1. hexagonal MgZnSn (space group P63/mmc): PBEsol second-order elastic constant C33 81.35 GPa, second-order elastic constant C44 6.72 GPa, polycrystalline Poisson's ratio ν (Hill average) 0.453
2. rhombohedral Tl3AsSe3 (space group R3m): PBE second-order elastic constant C33 16.0 GPa, second-order elastic constant C44 3.3 GPa, second-order elastic constant C66 2.9 GPa [lab value: C33 = 37.2 GPa (acoustic velocity), C44 = 8.15 GPa (acoustic velocity)]
3. rhombohedral CsYTe2 (space group R3m): PBEsol second-order elastic constant C33 58.86 GPa, second-order elastic constant C44 17.75 GPa, polycrystalline Poisson's ratio ν (Hill average) 0.265, isotropic aggregate VP 3.122 km s⁻¹, speed of sound (shear waves, polycrystal) 1.766 km s⁻¹, θD from the mean sound velocity 174.0 K
4. tetragonal Ba2In2O5 (space group I-42m): PBEsol second-order elastic constant C33 116.6 GPa, second-order elastic constant C44 38.30 GPa, polycrystalline Poisson's ratio ν (Hill average) 0.353, isotropic aggregate VP 4.721 km s⁻¹, speed of sound (shear waves, polycrystal) 2.250 km s⁻¹, θD from the mean sound velocity 292.2 K
5. CaO: rev-vdW-DF2 second-order elastic constant C33 225 GPa, second-order elastic constant C44 77.0 GPa, second-order elastic constant C66 77.0 GPa [lab value: C44 = 80.03 GPa (single crystal, 300 K, resonant ultrasound spectroscopy)]
6. jacobsite (MnFe2O4): RPBE second-order elastic constant C33 184 GPa, second-order elastic constant C44 67.6 GPa, second-order elastic constant C66 67.6 GPa
7. tetragonal MgCoNi2C (space group P4/mmm): r²SCAN second-order elastic constant C33 425.3 GPa, second-order elastic constant C44 82.87 GPa, polycrystalline Poisson's ratio ν (Hill average) 0.304, isotropic aggregate VP 6.922 km s⁻¹, speed of sound (shear waves, polycrystal) 3.674 km s⁻¹, θD from the mean sound velocity 555.2 K
8. rhombohedral CuGaGe2O6 (space group R3): PBEsol second-order elastic constant C33 248.8 GPa, second-order elastic constant C44 33.77 GPa, polycrystalline Poisson's ratio ν (Hill average) 0.337, isotropic aggregate VP 6.471 km s⁻¹, speed of sound (shear waves, polycrystal) 3.212 km s⁻¹, θD from the mean sound velocity 500.5 K